{"compound": "rhombohedral C3PbSi", "space_group": "R3m", "method": "rev-vdW-DF2", "volume [Å³ per atom]": 12.6}
{"compound": "Ca3Fe2Si3O12", "space_group": "Ia-3d", "method": "r2SCAN+U shifted to the HSE06 gap", "refractive index at long wavelengths": 1.84, "electronic permittivity": 3.39, "refractive index at 589 nm": 1.88, "Abbe number": 29, "onset of direct absorption at 1 per μm [eV]": 4.07, "calculated onset above band gap [eV]": 0.14, "lab value": "refractive index = 1.87 (andradite garnet, single crystal, gemstone)"}
{"compound": "tetragonal Hf3Pd2Ti", "space_group": "P4mm", "system": "(001) in-plane biaxial strain of -0.8%", "method": "HSE12s", "calculated band gap [eV]": 0.00}
{"compound": "tetragonal Rh3Y4Zr", "space_group": "I4/mcm", "method": "r2SCAN meta-GGA", "volume [Å³ per atom]": 22.4}
{"compound": "Pmc21 AlInN2(100) [wurtzite (11-20)] on C2/c V2Se9(110)", "method": "r2SCAN+rVV10 with HSE06 band edges", "valence offset (film less substrate) [eV]": -1.35, "conduction offset (film less substrate) [eV]": -0.368}
{"compound": "tetragonal Cs2H4Mg", "space_group": "I4/mmm", "system": "+1.6% [100] uniaxial strain", "method": "HSE06 hybrid DFT", "lattice constant c [Å]": 14.92, "density [g/cm³]": 3.498, "mean distance to the nearest neighbour [Å]": 2.315, "shortest distance from Mg to its first shell of neighbours [Å]": 1.940, "longest distance from Mg to its first shell of neighbours [Å]": 2.185, "mean transverse strain [%]": -0.401, "lab value": "unstrained Cs2H4Mg (I4/mmm): a = 4.326, c = 14.76 Å (X-ray and neutron powder diffraction at ambient conditions)"}
{"compound": "cubic Ag6AlCa12", "space_group": "Im-3", "method": "r2SCAN meta-GGA", "unscreened plasma energy of free electrons [eV]": 2.29, "lowest plasmon [eV]": 9.65, "plasmonic quality −ε1/ε2 at 633 nm": 0.95, "sunlight absorbed by an opaque piece [%]": 32, "daylight through a 10 nm film [%]": 45, "mean interband ε2 from 800 to 2500 nm": 40}
{"compound": "monoclinic Ba3Ga4Pt2", "space_group": "C2/m", "method": "r2SCAN meta-GGA", "nearest neighbours (Pt–Ga) [Å]": 2.52, "nearest neighbours (Ba–Ga) [Å]": 3.41}
{"compound": "amorphous Ge9Se81S10", "method": "r2SCAN+rVV10", "remark": "a learned potential made the glass", "density [g/cm³]": 4.02}
{"compound": "triclinic CuO6Y3", "space_group": "P-1", "method": "r2SCAN meta-GGA", "electron Frohlich coupling": 3.38, "electron polaron binding [meV]": 203, "electron polaron mass [m_e]": 5.4, "mean longitudinal polar phonon [meV]": 57}
{"compound": "Ti3P-type GeTa3", "system": "at 600 kelvin", "method": "r2SCAN meta-GGA", "median free path (heat carriers) [nm]": 28, "median speed (heat carriers) [km/s]": 2.2, "median lifetime (heat carriers) [ps]": 13}
{"compound": "ZrIr3B4", "space_group": "P63/m", "system": "B and Ir on each other's sites, charge: 0", "method": "r2SCAN meta-GGA", "energy to exchange two nearby atoms [eV]": 1.25}